formula, space group, system, theory, remark, result, lab value
BaMn3Cr4O12, Im-3, -, r2SCAN+U, -, mean atomic volume 10.3 Å³/atom, -
Sr2InIrO6(001), No. 14, "terminated by 2 O, with InIr beneath, from the bulk band edges", HSE06, -, surface electron affinity (EA) 3.79 eV, -
La5PdBi2, No. 62, -, r2SCAN+rVV10, -, 5d-projected electron count per La site in the occupied bands 2.1; DOS-weighted average of E − EF over occupied La 5d states -1.73 eV; 4f-projected electron count per La site in the occupied bands 0.1; DOS-weighted average of E − EF over occupied La 4f states -1.56 eV; 4d-projected electron count per Pd site in the occupied bands 9.1; DOS-weighted average of E − EF over occupied Pd 4d states -3.61 eV, -
CuSe, No. 216, -, r²SCAN, -, Cu 3d partial density of states at the Fermi level per eV per Cu atom 0.56; Se 4p partial density of states at the Fermi level per eV per Se atom 0.99, -
LaZnPO, R-3m, -, r²SCAN, -, average on-site force constant of La 174 N/m; average on-site force constant of Zn 84 N/m; average on-site force constant of P 138 N/m; average on-site force constant of O 117 N/m, -
chalcopyrite MgGeAs2, -, electron transport, HSE06 with spin–orbit coupling, -, "S (300 K, doping 1e+18 cm⁻³) -216 μV K⁻¹; S (300 K, doping 1e+19 cm⁻³) -78 μV K⁻¹; S (300 K, doping 1e+20 cm⁻³) -99 μV K⁻¹; S (300 K, doping 1e+21 cm⁻³) -57 μV K⁻¹", -
Pd4Si, No. 65, -, r²SCAN, "metallic, and in good metals electrons carry most of the heat", electronic part of the thermal conductivity at room temperature derived from the electrical resistivity via the W–F law 100 W/m-K; B/G ratio 3.08; vl 5.03 km s⁻¹; transverse speed of sound 2.39 km s⁻¹; mean sound velocity vm 2.69 km s⁻¹; θ_Debye 324 K; minimal lattice thermal conductivity (k_min) 0.89 W/m-K, -
Cu3Te2S2, No. 12, -, r²SCAN, -, first-neighbor distance r(Cu–S) 2.18 angstrom; first-neighbor distance r(Cu–Te) 2.62 angstrom, -
Ti3Rh4Al8, No. 225, -, r²SCAN, -, log-log slope of magnetic moment versus volume 7.69; bulk modulus 158 GPa, -
TaPtTe5, No. 11, "neutral interstitial Ta (Ta_i), 28-atom host supercell, chemical potentials taken from the elemental phases", MACE-MPA-0 (machine-learned potential), doubtful: it includes the strain energy of another functional's geometry, E_f 2.29 eV, -
Rb2MgI4, No. 139, at the lattice parameters of Cs2MgI4, BLYP, -, "average electronic part of the relative permittivity 2.997; n_avg (long-wavelength limit, mean over directions) 1.731; ne − no -0.050", -
I41/a SrZnF4(112) on R-3m Sr2NI(0001), -, -, r2SCAN+rVV10, -, W_sep 0.45 J m-2; minimum interfacial distance 2.37 angstrom; interfacial dipole -0.35 eV, -
Sr3Co2Sn7, No. 65, Sn-119 Mossbauer data, r²SCAN, -, average Mössbauer isomer shift (IS) referenced to CaSnO3 or SnO2 2.18 mm/s, -
LaMgFe2Al7, No. 55, -, r²SCAN, -, mean Bader effective charge QB of La 1.23 e; mean Bader effective charge QB of Mg 1.55 e; mean Bader effective charge QB of Fe -3.71 e; mean Bader effective charge QB of Al 0.66 e, -
K3OI, No. 221, interstitial K (K_i), HSE06, -, (+/0) donor level above the valence band 2.30 eV; donor ionization energy (+/0) 0.08 eV, -
GdScS3, No. 62, -, r²SCAN, -, calculated energy gap 0.67 eV, band gap = 2.1 eV (optical band gap)